KCuZrS3 (space group Cmcm), (011) surface / r2SCAN+rVV10 / E_surf 0.62 J m⁻²
cubic CaY3Fe (space group Pm-3m) / r2SCAN / average Bader charge of Ca 1.09 e / average Bader charge of Y 0.80 e / average Bader charge of Fe -3.47 e
orthorhombic CdZn3O4 (space group Pmm2) / PET-OMat-S+D3(BJ) (machine-learned potential) / lowest optical-branch frequency at the BZ center (negative for an imaginary mode) 68.18 1/cm / lattice thermal conductivity (κxx + κyy + κzz)/3 at 300 K 15.87 W/(m K) / Tr(κL)/3 at 300 K with zero isotopic mass variance 16.90 W/(m K)
NdB3O6 (space group C2/c), O vacancy, site 8f at 0.11 0.11 0.71 / r2SCAN with HSE06 band edges / unpaired electron number in the q = +2 state 0.00 / unpaired electron number in the q = 0 state 0.00 / unpaired electron number in the q = -1 state 1 / unpaired electron number in the q = -2 state 0.00
monoclinic Mn2VO3(PO4) (space group Cm) / r2SCAN+U shifted to the HSE06 gap / real part of the refractive index at 589 nm with the electric field 6° off the a axis 2.06 / refractive index at 589 nm for light polarized along b 2.28 / principal refractive index at 589 nm (axis nearly normal to the ab plane) 2.29
MgNbZn2 (space group Fm-3m) / HSE06 / lowest optical-branch frequency at the BZ center (negative for an imaginary mode) 147.7 1/cm
thiogallate-type cadmium aluminum selenide / PBEsol / theoretical band gap 2.03 eV; vs measured: band gap = 3.07 eV (single crystal, 85 K, transmittance and reflectance)
monoclinic Hg3VTe2F6 (space group C2/m) / r2SCAN+U / n-type DOS effective mass 6.9 m_e / 300 K effective density of conduction-band states NC 4.6e+20 cm⁻³ / energy distance to the next-lowest conduction band with the same spin orientation 0.00 eV / absolute energy difference between the majority- and minority-spin conduction band edges 0.44 eV / hole eff. mass 8.6 m_e / valence band DOS mass 5.8 m_e
orthorhombic SrCaMgSbAs (space group Cmc21) / r2SCAN and r2SCAN+rVV10 (remark: signs depend on the cell's orientation) / ionic Pockels coefficient r33 0.99 pm/V / ionic Pockels coefficient r51 0.41 pm/V / ionic Pockels coefficient r23 -0.83 pm/V / ionic Pockels coefficient r13 -0.32 pm/V / ionic Pockels coefficient r42 -0.34 pm/V
orthorhombic K2AgSb (space group Cmcm) / r2SCAN+rVV10 / ⟨V_Bader⟩(K) 24.1 Å³ / ⟨V_Bader⟩(Ag) 34.1 Å³ / ⟨V_Bader⟩(Sb) 51.0 Å³
orthorhombic RuIrO4 (space group Cmmm) / r2SCAN / density of electronic states at εF 0.35 per eV per atom
rhombohedral Ni3Sn4 (space group R-3m) / PBEsol + spin-orbit coupling / SC transition temperature (mu star = 0.10) 0.00 K / SC transition temperature (mu star = 0.16) 0.00 K
orthorhombic BaThBr6 (space group Pmma), Se_Br, 4i site at (0.07, 0, 0.86) / r2SCAN+rVV10 with HSE06 band edges / free-to-bound emission linewidth at 300 K (electron capture in charge state 0) 0.48 eV
rhombohedral Ga2AlIn2N5 (space group R3m) / HSE06 / CBM effective mass 0.17 m_e
La2Ir3Ga (space group R-3m) / r2SCAN / interband part of Im ε(ω) at a photon energy of 3 eV 19 / interband part of Im ε(ω) at a photon energy of 5 eV 8.9
rhombohedral Sc2CF2 (space group R-3m), (0001) surface plane, terminated by F over Sc / r2SCAN+rVV10 / cleavage energy per unit area 18.0 meV/Å² / isotropic surface stress f (tensile positive) 0.1 N/m